HSE06 hybrid DFT predicts that Ho(SeO3)Cl (Pnma) (remark: 4f levels left out) has a computed smallest direct gap of 6.11 eV. r2SCAN meta-GGA gives Y3IrPd2Sn3 (P-62m) a bulk resistivity times mean free path along the axis where the product is largest of 26.8 ×10⁻¹⁶ Ω m². HSE06 hybrid DFT predicts that Cu5Rh (Cmmm, #65) (+3.6% shear, axes [100] and [001]) has a D(E) averaged from about 0.2 eV below to about 0.2 eV above E_F of 0.266 states/eV per atom, a ΔE vs. the undeformed cell of 3.059 meV atom⁻¹ and a shear stress component of 2.312 GPa. r2SCAN meta-GGA gives Sn2Rh2Hf (Pmmn, #59) a shear modulus G of 41 GPa and an elastic modulus of 112 GPa. vdW-DF predicts that alpha-AuTi (under uniaxial strain of +1.6% in the [001] direction) has an atomic volume of 17.9 Å³ per atom. As measured, unstrained AuTi (Pm-3m) has a volume of 17.23 Å³/atom (diffraction). r2SCAN meta-GGA predicts that Ni3Fe (Pmmn, #59) has a mean atoms-in-molecules (AIM) charge on Fe of 0.50 e and a mean atoms-in-molecules (AIM) charge on Ni of -0.17 e. r2SCAN meta-GGA gives Sn3Rh3Fe2Hf3 (Imm2, #44) a B_0 of 155 GPa. r2SCAN meta-GGA predicts that amorphous Co78Ta11C6Mo5 (remark: a learned potential made the glass) has a density of 10.189 g cm⁻³, an average coordination number Z of 12.06, an avg. bond length of 2.544 Å and an energy of formation ΔE_f of 0.155 eV/atom. r2SCAN+rVV10 gives ReFr2I6 (Fm-3m, #225) a T_ord (mean field) of 28 K, a paramagnetic Curie–Weiss temperature of -85 K and a bandwidth of spin-wave excitations of 9.8 meV. r2SCAN+U+rVV10 gives C6H12K2MnN8O16 (P-1, #2) a depth of the other spin channel's band edge below the valence band maximum of 0.59 eV and a spin splitting between the conduction band edges of 0.02 eV. optB88-vdW gives LaLi3As2 (P-3m1, #164) a computed band-gap energy of 0.54 eV. r2SCAN with HSE06 band edges predicts that V_{O} in CaTa2O21P6 (C2/m, #12) (4i site, fractional coordinates 0.28, 0, 0.46, growth regime where this defect forms most readily) (remark: further charges may be stable) has a ΔE_f(q = +2) with the Fermi energy at the VBM of -4.74 eV and a ΔE_f(q = +1) with the Fermi energy at the VBM of -1.16 eV.